Simulation summary

La4O4Te3 in Amm2 by r²SCAN -> V/N 23.5 Å3/atom
CaRhPtSi2 in I-4m2 by r²SCAN -> V/N 16.8 Å3/atom
distorted-rutile NbO2 in I4_1/a by r2SCAN+D3(BJ)-ATM -> V/N 11.7 Å3/atom; vs experiment: volume = 11.71 Å³/atom (diffraction)
Zn2VPO7 in C2/m, random alloy by r²SCAN -> V/N 11.8 Å3/atom
Ca2Rh2Al3 in C2/m by r²SCAN -> V/N 19.8 Å3/atom
TaNb3Ga2B2 in P3m1 by r²SCAN -> V/N 15.1 Å3/atom
NdZn4Ge in P-6m2 by r²SCAN -> V/N 18.0 Å3/atom
B5N2P2As in R3m by PET-OMat-S (machine-learned potential) -> V/N 9.9 Å3/atom